DFT results

With r2SCAN+rVV10, we obtain for molybdenum trioxide-II a formation energy of -2.07 eV/atom. Measurements on MoO3 (Pnma) find a formation enthalpy of -745.3 kJ/mol (298 K, Kubaschewski thermochemical tables). Calculations on triclinic Ag4TeSe3S4 (space group #1) with PBEsol yield a formation energy of 0.02 eV/atom. With r²SCAN, we obtain for tetragonal TaMoH3 (space group #129) a formation energy of -0.03 eV/atom. With r2SCAN+rVV10, we obtain for tetragonal Pb2InCl5 (space group #140) a formation energy of -1.33 eV/atom. With r²SCAN, we obtain for hexagonal LaNi3Ga2 (space group #191) a formation energy of -0.50 eV/atom. With PBE, we obtain for KAg2NbS4 (space group I-42m) a formation energy of -0.71 eV/atom. Calculations on tetragonal Ta2NbSe2 (space group #139) with vdW-DF3-opt2 yield a formation energy of -0.54 eV/atom. With r²SCAN, we obtain for monoclinic Tl2Cu2ZrSe4 (space group #12) a formation energy of -0.79 eV/atom. Calculations on tetragonal TaW2 (space group #139) with PBEsol yield a formation energy of -0.12 eV/atom. Calculations on SnBrF (space group Pnma) with vdW-DF-cx yield a formation energy of -1.54 eV/atom. Calculations on tetragonal iron dioxide (FeO2) (space group #82) with r2SCAN+U yield a formation energy of -0.94 eV/atom. With PBE, we obtain for Sc4C3 (space group R-3m) (remark: doubtful: it includes the strain energy of another functional's geometry) a formation energy of -0.38 eV/atom. Calculations on tetragonal CuSiBS4 (space group #82) with r2SCAN+rVV10 yield a formation energy of -0.51 eV/atom. With PBE, we obtain for monoclinic Cs2BeSiS4 (space group #5) a formation energy of -1.16 eV/atom. Calculations on monoclinic Mg2IrH4 (space group #12) with r²SCAN yield a formation energy of -0.43 eV/atom. With r²SCAN, we obtain for cubic TlAuCl2 (space group #205) (NSP calculation) a formation energy of -0.76 eV/atom. Calculations on RbCoO2 (space group Ima2) with r2SCAN+rVV10 yield a formation energy of -1.45 eV/atom. With r2SCAN+rVV10, we obtain for rhombohedral bismuth oxyiodide (BiOI) (space group #166) a formation energy of -0.97 eV/atom. Calculations on monoclinic Cs2AgCuO2 (space group #12) with r2SCAN+rVV10 yield a formation energy of -0.97 eV/atom. With r²SCAN, we obtain for cubic Ag3SbS4 (space group #215) a formation energy of -0.16 eV/atom. With r²SCAN, we obtain for Ba3UO6 (space group R-3) a formation energy of -3.28 eV/atom. Experimentally, Ba3UO6 (phase not stated) has a formation enthalpy of -3210.4 kJ/mol (298.15 K, solution calorimetry). Calculations on monoclinic Li2TiVO4 (space group #10) with r2SCAN+U yield a formation energy of -2.65 eV/atom. With r²SCAN, we obtain for Tl2O3 (space group Pnma) a formation energy of -0.71 eV/atom. In experiments on Tl2O3 (Ia-3), the formation enthalpy is -98 kcal/mol (298 K). Calculations on Ca2HgAl2 (space group I4/mmm) with PBEsol yield a formation energy of -0.17 eV/atom. With r²SCAN, we obtain for rhombohedral Ca3Sb4O12F2 (space group #166) a formation energy of -2.39 eV/atom. Calculations on trigonal HgTa2O6 (space group #162) with HSE06 yield a formation energy of -2.32 eV/atom. Calculations on hexagonal ScWC2 (space group #194) with r²SCAN yield a formation energy of -0.46 eV/atom. With vdW-DF-cx, we obtain for hexagonal NbSbS2 (space group #187) a formation energy of -0.88 eV/atom. With PBE, we obtain for rhombohedral PbMgSe2 (space group #166) a formation energy of -0.86 eV/atom. With r2SCAN+rVV10, we obtain for orthorhombic Li4Ba3Sb4 (space group #71) a formation energy of -1.07 eV/atom. Calculations on cubic LiScRhBi (space group #216) with r²SCAN yield a formation energy of -0.71 eV/atom. With optB86b-vdW, we obtain for HgF2 (space group Fm-3m) a formation energy of -1.48 eV/atom. Measurements on it find a formation enthalpy of -422.6 kJ/mol, or -1.46 eV/atom (cubic, 298 K).